Measured properties

HfPd2In (Fm-3m, Z = 4, polycrystal, powder X-ray diffraction) | measured | unit cell volume 279 Å³
PuAs (NaCl type, Fm-3m, 8 atoms per cell) | measured | unit cell volume 201.2 Å³
KZnF3 (E2_1 (perovskite type), Pm-3m, Z = 1) | measured | unit cell volume 66.92 Å³
LaTiGe (P4/nmm, 6 atoms per cell, powder X-ray diffraction) | measured | unit cell volume 140.7 Å³
NaMnFeF6 (P321, Z = 3, 2 K, neutron powder diffraction) | measured | unit cell volume 349.7 Å³
CaAl2 (Cu2Mg type, Fd-3m, Z = 8) | measured | unit cell volume 519.3 Å³
CuSe (covellite type (B18), P63/mmc, Z = 6) | measured | unit cell volume 231.9 Å³
Cr2Hg2H2O9 (C2/c, 60 atoms per cell, diffraction) | measured | unit cell volume 781 Å³
YbPdSb (Pnma, 12 atoms per cell, X-ray diffraction) | measured | unit cell volume 261.2 Å³
La3Co4Sn13 (Pm-3n, 40 atoms per cell, 295 K, powder X-ray diffraction) | measured | unit cell volume 895 Å³
PbF2 (β, C1 (fluorite type), Fm-3m, 12 atoms per cell, 520 K) | measured | unit cell volume 209.1 Å³
Ba3SnO (Pm-3m, Z = 1, diffraction) | measured | unit cell volume 161.7 Å³
NaLuS2 (R-3m, hexagonal axes, 12 atoms per cell, 293 K, diffraction) | measured | unit cell volume 257.9 Å³
CO2 (Pa-3, 12 atoms per cell, 150 K, diffraction) | measured | unit cell volume 177.9 Å³
BAs (zinc blende, F-43m, Z = 4, single crystal, 100 K, single-crystal XRD) | measured | unit cell volume 108.8 Å³
TaAgP4O13 (P212121, 76 atoms per cell, diffraction) | measured | unit cell volume 1015 Å³
CuTeBr (Fddd, 288 atoms per cell, diffraction) | measured | unit cell volume 7640 Å³
CrNb3S6 (sqrt3 x sqrt3 Cr-intercalated 2H-NbS2, P6322, 20 atoms per cell, 293 K, single crystal X-ray diffraction) | measured | unit cell volume 345.5 Å³
Ba2FeReO6 (rock-salt-ordered double perovskite, Fm-3m, Z = 4) | measured | unit cell volume 521.9 Å³
LaAgTeO (P4/nmm, 8 atoms per cell) | measured | unit cell volume 176.3 Å³
TbH9C4N2O8 (Pca21, Z = 4, 180 K, diffraction) | measured | unit cell volume 917.3 Å³
B (gamma-B28 orthorhombic, Pnnm, 28 atoms per cell, single crystal, 293 K, single-crystal X-ray diffraction) | measured | unit cell volume 198 Å³
TaCr2 (C14, P63/mmc, Z = 4) | measured | unit cell volume 169.4 Å³
K2Zn(CN)4 (Fd-3m, Z = 8) | measured | unit cell volume 1967 Å³
YbAl3 (Pm-3m, 4 atoms per cell, powder) | measured | unit cell volume 74.3 Å³
Ca (hcp, P63/mmc, 2 atoms per cell, 773 K) | measured | unit cell volume 88.58 Å³
LuNiAl (ZrNiAl type, P-62m, Z = 3) | measured | unit cell volume 154.8 Å³
Sr3GeO (Pnma, Z = 4, diffraction) | measured | unit cell volume 514.6 Å³
O2 (β, R-3m, hexagonal axes, Z = 3) | measured | unit cell volume 106.6 Å³
Bi12GeO20 (cubic, I23, Z = 2, 298 K) | measured | unit cell volume 1044 Å³
BeH2 (Ibam, Z = 12, diffraction) | measured | unit cell volume 291.2 Å³
C14H10N2NiO4S4 (P-1, Z = 1, 150 K, diffraction) | measured | unit cell volume 397.7 Å³